Simulation summary

BaPd3S4 (Pm-3n, No. 223) by HSE06 => calculated band gap 0.0 eV
Zr2BiN (P63/mmc), on the lattice of Zr2InN by r2SCAN => calculated band gap 0.0 eV
GeSiO4 (Cm), Cm order with 50% unlike pairs by r2SCAN => calculated band gap 5.1 eV
AgO8P2Rb3 (P-1, No. 2) by r2SCAN => calculated band gap 1.2 eV
CoO2Pd delafossite, at 2.5 GPa by r²SCAN+rVV10 => calculated band gap 0.0 eV; vs experiment: CoO2Pd (R-3m) at ambient pressure: band gap 0 eV (a metal, no gap)
CrO2Sc (P2/c, No. 13) by HSE06 => calculated band gap 0.3 eV
alpha-GeN2Sr2 by r2SCAN => calculated band gap 0.0 eV
ClLiO2 (Cmcm, No. 63), at 1 GPa by DD-r²SCANH => calculated band gap 6.9 eV
KNp2Se6 (Immm, No. 71) by PBEsol => calculated band gap 0.0 eV
Ag2CdPbSSe3 (Amm2, No. 38) by HSE06 => calculated band gap 0.0 eV
Fr2HgTe2 (C2/m, No. 12) by HSE06 => calculated band gap 2.3 eV
Cu3Ga4PtSr2 (P-4m2, No. 115) by r2SCAN => calculated band gap 0.0 eV